Simulation summary

When AlAs5BGa3 (Imm2, No. 44) is calculated with GFN1-xTB (tight binding), the atomic volume is 21 Å3/atom.

When chalcostibite CuSbS2 (Pnma) (-0.8% biaxial strain in the (001) plane) is calculated with r²SCAN+D3(BJ)-ATM, the atomic volume is 20 Å3/atom. Measurements on unstrained CuSbS2 (Pnma) find a volume of 20.70 Å³/atom (diffraction).